DFT-r2SCAN gives As2 Mn1 Ti6 (#189) a compression modulus of 131 GPa.
DFT-r2SCAN predicts that Cr1 Ta4 W3 (#123) has an interband contribution to ε_2 at 0.5 eV of 54, an interband contribution to ε_2 at 0.75 eV of 26, an interband contribution to ε_2 at 1 eV of 25, an interband contribution to ε_2 at 1.25 eV of 26, an interband contribution to ε_2 at 1.5 eV of 19 and an interband contribution to ε_2 at 2 eV of 16.
DFT-r2SCAN gives Co1 Cu1 Ga2 Hf2 Ir2 (#115) a magnitude of the Co spin magnetic moment with spin-orbit coupling of 1.57 μB.
r²SCANh+SOC gives As2 Ca4 Cl1 I1 (#166) a computed bandgap of 2.25 eV.
r²SCAN+rVV10 with HSE06 band edges gives the ilmenite-type MgTiO₃(101̄4)–Ni(111) interface an n-SBH of 1.24 eV.
DFT-r2SCAN predicts that tetragonal EuVO₄ (#141) has a G-modulus of 45.9 GPa, a Young's modulus of 123 GPa, a Poisson ratio of 0.34, a ρ_calc of 5.31 g/cm^3, a bulk modulus B of 121 GPa and a universal anisotropy factor A_U of 3.3. In experiments on EuVO4 (I41/amd), the bulk modulus is 119 GPa (powder, high-pressure X-ray diffraction in methanol-ethanol-water).
DFT-r2SCAN gives Ga2 Y1 Zn4 (#65) a number of 4d electrons per yttrium atom in filled states of 2.3, an occupied Y 4d band centre relative to E_F of -2.55 eV, a number of 3d electrons per zinc atom in filled states of 10, an occupied Zn 3d band centre relative to E_F of -7.93 eV, a number of 4s electrons per gallium atom in filled states of 1.3 and an occupied Ga 4s band centre relative to E_F of -7.30 eV.
DFT-r2SCAN predicts that a Hf-for-Rh substitution in A15 Cr₃Rh (#223) (12.5% Hf substitution) (remark: doubtful: the cell isn't fully relaxed) has an electronic DOS in a window of about ±0.4 eV centered on the Fermi energy of 0.902 states/eV per atom, a spin polarization P close to the Fermi level of -8.68 %, a net spin magnetic moment per cell of 1.688 μB and a highest spin moment of any atom of 2.271 μB.
DFT-PBEsol predicts that ordered Hf₀.₅Ti₀.₅Ge₂ (#12) has a compression modulus of 118 GPa.
r²SCAN+rVV10 with HSE06 band edges predicts that cubic Ag(100)/cubic BaS(100) (remark: this method failed a lab check: a barrier's change between two metals on one substrate) has an n-SBH of 0.772 eV and a p-SBH of 2.29 eV.
DFT-r2SCAN gives B2 Ca1 Rh2 (#139) an unscreened free-electron (Drude) plasma energy of 2.04 eV, a lowest unscreened intraband plasma energy over electric-field directions of 1.57 eV, a lowest plasmon frequency of 13.97 eV, a fraction of incident sunlight absorbed by an opaque specimen of 51 %, a fraction of daylight transmitted by a 10-nm-thick film of 38 % and a hyperbolic bandwidth of 0.00 eV.
r²SCAN+U gives Cl6 K3 U1 (#14) an E_above_hull of 25 meV per atom and a ρ_calc of 2.90 g/cm^3.
r²SCAN+rVV10 gives Ge1 Li1 Na1 Se3 (#63) a principal EFG component V_zz at the Na site of 0.54 ×10²¹ V/m², an EFG asymmetry parameter η at the Na site of 0.04, a modulus of the sodium nuclear quadrupole coupling e²Qq/h of 1.37 MHz, a highest pure quadrupole resonance frequency of sodium of 0.684 MHz, a principal EFG component V_zz at the Li site of 0.115 ×10²¹ V/m² and an EFG asymmetry parameter η at the Li site of 0.33.
DFT-r2SCAN gives Cu4 Mg1 Zn8 (#87) a Cu–Zn nearest-neighbor distance of 2.51 angstrom and a Mg–Cu nearest-neighbor distance of 2.75 angstrom.
DFT-HSE06 gives a Co-for-Mg substitution in alpha-Mg₃Bi₂ (2d (1/3, 2/3, z) with z = 0.37) a charge-state transition level (0/-1) referenced to the VBM of 0.09 eV and a charge-state transition level (0/-1) under the CBM of 0.15 eV.
DFT-PBEsol predicts that neutral antisite Fe on the Ti sublattice in B2 Fe1 Rh5 Ti2 (#127) (40-atom supercell) has an electronic DOS in a window of about ±0.4 eV centered on the Fermi energy of 0.749 states/eV per atom, a spin polarization P close to the Fermi level of -35.04 %, a net spin magnetic moment per cell of 19.28 μB and a highest spin moment of any atom of 3.109 μB.